| formula | symmetry | theory | result | experimental value |
|---|---|---|---|---|
| orthorhombic Cr2Ir | Cmcm | PBEsol+DMFT | electronic specific heat coefficient Cel/T 10.428 mJ/(mol K²) | - |
| NaCl-type strontia (SrO) | - | first-order quasi-harmonic phonons in HSE06 (with r2SCAN's k-mesh correction) | HSE06 direction-averaged linear CTE at 300 K 13.1 10⁻⁶/K; HSE06 average coefficient of linear thermal expansion between 300 and 1000 K 14.0 10⁻⁶/K; Grüneisen γ (300 K, HSE06) 1.64; thermal pressure coefficient γV at 300 K calculated with HSE06 3.56 MPa/K; HSE06 bulk modulus (Reuss average) at 300 K 87.8 GPa; heat capacity at constant pressure at 300 K by HSE06 45.8 J/(mol K) | linear thermal expansion coefficient = 13.95 10⁻⁶/K (cubic, 298 to 1473 K), Grüneisen parameter = 1.74, bulk modulus = 88 GPa (ultrasonic pulse-echo), heat capacity = 10.8 cal/(mol K) (298 K) |